DFT results

Mg2ZnP2 [P3m1], holes
functional: r2SCAN + spin-orbit coupling
Seebeck coefficient at 900 K (doping 1e+18 per cm³): 681 μV/K
Seebeck coefficient at 900 K (doping 1e+19 per cm³): 487 μV/K
Seebeck coefficient at 900 K (doping 1e+20 per cm³): 297 μV/K
Seebeck coefficient at 900 K (doping 1e+21 per cm³): 137 μV/K

wurtzite boron phosphide [#186], -1% equibiaxial strain in (0001)
functional: GFN1-xTB (tight binding)
computed smallest direct gap: 2.647 eV
lab value: BP (F-43m): smallest direct gap = 4.25 eV (film, photo- and electroreflectance)

orthorhombic yttrium orthoaluminate (YAlO3) [#63]
functional: r²SCAN
electron mass (along b): 0.44 m_e
electron mass (along a): 0.44 m_e
electron mass (along c): 0.48 m_e

Hf2TiSi2 [P4/mbm]
functional: r²SCAN
states at the Fermi level per eV per atom of its element (Hf 5d): 0.40
states at the Fermi level per eV per atom of its element (Ti 3d): 0.80
states at the Fermi level per eV per atom of its element (Si 3p): 0.062

orthorhombic As2Cs2Si [#72]
functional: r2SCAN+rVV10
field gradient Vzz (As): -16.3 ×10²¹ V/m²
field gradient's asymmetry (As): 0.97
quadrupole coupling size (As): 123 MHz
highest NQR line (As): 70.2 MHz

monoclinic O48RhSc11W12 [#10]
functional: r2SCAN+U
computed band gap: 1.65 eV

trigonal As2B3InN2 [#156]
functional: r2SCAN+SOC
computed band gap: 0.00 eV

triclinic Ag2BaF8Zn [#2]
functional: r²SCAN
Neel temperature: 13 K
mean field temperature: 42 K
Curie Weiss temperature: -44 K

tetragonal Al5Zn2Zr [#139]
functional: r²SCAN
width of hyperbolic range: 0.00 eV
mean interband ε2 from 800 to 2500 nm: 60

cubic Sc2O3 [Ia-3], interstitial Mo
functional: DD-RSH-CAM
remark: further charges may be stable
transition level above valence band (+6/+5): 1.27 eV
transition level below conduction band (+6/+5): 6.02 eV
transition level above valence band (+5/+4): 1.80 eV
transition level below conduction band (+5/+4): 5.49 eV
transition level above valence band (+4/+3): 2.19 eV
transition level below conduction band (+4/+3): 5.09 eV

tetragonal CuLa2Pd4Sb3 [#115]
functional: r²SCAN
unscreened plasma energy of free electrons: 3.48 eV
least unscreened plasma energy over polarisations: 2.08 eV
lowest plasmon: 12.62 eV
sunlight absorbed by an opaque piece: 48 %
daylight through a 10 nm film: 31 %
width of hyperbolic range: 0.00 eV

monoclinic As4Ba3Ga2 [#15]
functional: r2SCAN+rVV10
volume: 29.8 Å³ per atom